Simulation summary

## triclinic Mn24Co5 [P1]
r²SCAN results
mean atomic volume: 13.4 Å³/atom

## TaSe2 [R-3m]
HSE06+D3(BJ) results
mean atomic volume: 20.4 Å³/atom
expt.: TaSe2 (P63/mmc): volume = 21.58 Å³/atom (diffraction)

## B19 MoRh
SevenNet-l3i5 (machine-learned potential) results
mean atomic volume: 14.9 Å³/atom

## trigonal La3Sb2S [P-3m1]
MACE-MPA-0 (machine-learned potential) results
mean atomic volume: 31.7 Å³/atom

## rhombohedral GaIn4AsSb4 [R3m]
GGA-PBEsol results
mean atomic volume: 32.3 Å³/atom

## monoclinic C14H18Cl2N2 [C2]
r²SCAN+rVV10 results
mean atomic volume: 9.4 Å³/atom
expt.: volume = 9.82 Å³/atom (100 K, diffraction)

## hexagonal beryllium diboride [P63mc]
r²SCAN results
mean atomic volume: 7.6 Å³/atom

## Co5Au [Cmmm]
EAM (force field) results
mean atomic volume: 12.1 Å³/atom

## rhombohedral HgZnSe2 [R3m]
r²SCAN+rVV10 results
mean atomic volume: 25.5 Å³/atom

## rhombohedral HfRh4Al3 [R-3m]
r²SCAN results
mean atomic volume: 14.3 Å³/atom

## monoclinic Co2FeRuS5 [C2/m]
r²SCAN+rVV10 results
mean atomic volume: 15.0 Å³/atom

## monoclinic In2Ga3Ge [Pm]
HISS results
mean atomic volume: 21.2 Å³/atom

## tetragonal Cd2GeSiAs4 [I-42m]
DFT-LDA results
mean atomic volume: 24.0 Å³/atom

## orthorhombic LaGaTe2 [Cmcm]
r²SCAN+rVV10 results
mean atomic volume: 32.8 Å³/atom

## orthorhombic AgGaSSe [I212121]
r²SCAN results
mean atomic volume: 23.1 Å³/atom

## L10 PdCd
TM results
mean atomic volume: 16.7 Å³/atom
expt.: volume = 16.64 Å³/atom (diffraction)